DFT results

## SrZn2Ge2O7 [#63]
DFT (r2SCAN) results
cell volume per atom: 14.4 Å3/atom

## B2AlN3 [#119]
DFT-PBEsol results
cell volume per atom: 7.3 Å3/atom

## Rh6Te [#123]
DFT-PBE results
cell volume per atom: 16.1 Å3/atom

## gallium(III) arsenide, at 0.5 GPa
GFN1-xTB (tight binding) results
cell volume per atom: 23.9 Å3/atom
expt.: GaAs (F-43m) at ambient pressure: volume 22.59 Å³/atom (diffraction)